Crystal, Symmetry, Method, Average volume per atom [Å³/atom], observed
Sr2LiAuO4, P4/mmm, MS-PBEl, 14.4, -
ordered Hf0.5Zr0.5TiAs, Cmcm, DFT-r2SCAN, 17.5, -
double perovskite bismuth nickel manganese oxide, P21/c, r2SCAN+U, 11.6, -
CsCuS6, P-1, r2SCAN+rVV10, 24.7, volume = 25.24 Å³/atom (diffraction)
C5H4, Pm, r2SCAN+rVV10, 6.8, -
Ca2CeWO6, R-3, r2SCAN+U, 14.0, -
MgAgAuZn2, Cmcm, DFT-r2SCAN, 17.4, -
W2MoMn3B4, Amm2, DFT-r2SCAN, 10.3, -